First-principles data

r2SCAN gives tetragonal Mg$_{5}$ScY$_{4}$ (space group P4/mmm) a resistivity times mean free path along worst axis of 24.6 ×10⁻¹⁶ Ω m².

r2SCAN predicts that tetragonal SnNi$_{2}$Nb$_{2}$ (space group P4$_{2}$/mnm) has a states at Fermi level with spin-orbit coupling of 0.77 per eV per atom.

GW (G0W0@r²SCAN) predicts that tetragonal Bi$_{2}$Li$_{2}$O$_{2}$SSe (space group P4mm) has a calculated smallest direct gap of 2.633 eV.

r2SCAN gives trigonal Zn$_{2}$Au$_{7}$ (space group P-3m1) a mean Bader charge (Au) of -0.20 e and a mean Bader charge (Zn) of 0.70 e.

r2SCAN gives orthorhombic SnNi$_{5}$As$_{2}$ (space group Immm) an elastic constant (C44) of 66.1 GPa, an elastic constant (C55) of 47.2 GPa and an elastic constant (C66) of 69.0 GPa.

r²SCAN+rVV10 shifted to the HSE06 gap predicts that rhombohedral PbCs$_{6}$Br$_{8}$ (space group R-3) has a refractive index at 589 nm (across c) of 1.80 and a refractive index at 589 nm (along c) of 1.79.

HSE06+D3(BJ) predicts that C4H10Br2CuN10 (space group P-1) (at 8 GPa) has a volume of 9 Å³/atom. Experimentally, C4H10Br2CuN10 (P-1) at ambient pressure has a volume of 11.06 Å³/atom (295 K, diffraction).

HSE06 gives monoclinic Ni$_{2}$S$_{3}$O$_{12}$ (space group C2/c) a calculated band gap of 0.3 eV.

r²SCAN + SOC gives CB electrons in monoclinic SnTiSr$_{2}$O$_{6}$ (space group C2/m) a Seebeck coefficient at 900 K (doping 1e+18 per cm³) of -888 μV/K, a Seebeck coefficient at 900 K (doping 1e+19 per cm³) of -690 μV/K, a Seebeck coefficient at 900 K (doping 1e+20 per cm³) of -492 μV/K and a Seebeck coefficient at 900 K (doping 1e+21 per cm³) of -296 μV/K.

HSE06 gives the silicon–aluminum complex (Si$_{\mathrm{Hf}}$–Al$_{\mathrm{Zr}}$) in ordered Hf$_{0.5}$Zr$_{0.5}$O$_{2}$ (space group Pc) (alloy with ordered site occupancy) (remark: some electrons of Al_Zr–Si_Hf(-2) may be the host's own) a transition level above valence band (-1/-2) of 5.17 eV and a transition level below conduction band (-1/-2) of 0.42 eV.

r²SCAN+U gives triclinic VNdO$_{3}$ (space group P-1) a mean Bader basin volume (Nd) of 15.8 Å³, a mean Bader basin volume (V) of 7.6 Å³ and a mean Bader basin volume (O) of 12.0 Å³.

r²SCAN+U+rVV10 gives triclinic Ni(NO$_{3}$)$_{2}$·4H$_{2}$O (space group P-1) an elastic constant (C45) of 1.7 GPa, an elastic constant (C46) of -3.4 GPa and an elastic constant (C56) of 0.5 GPa.